BaCu3O4 (Cmmm, No. 65) | MACE-MPA-0 (machine-learned potential) | volume 16 A^3/atom [observed: volume = 14.80 Å³/atom (diffraction)]
zinc blende indium(III) phosphide (F-43m, No. 216) | AM05 | volume 25 A^3/atom [observed: volume = 25.03 Å³/atom (diffraction)]
MgCdO2 (R-3m, No. 166) | r2SCAN+rVV10 | volume 11 A^3/atom
In2PAs (P-3m1, No. 164) | GGA-PBEsol | volume 22 A^3/atom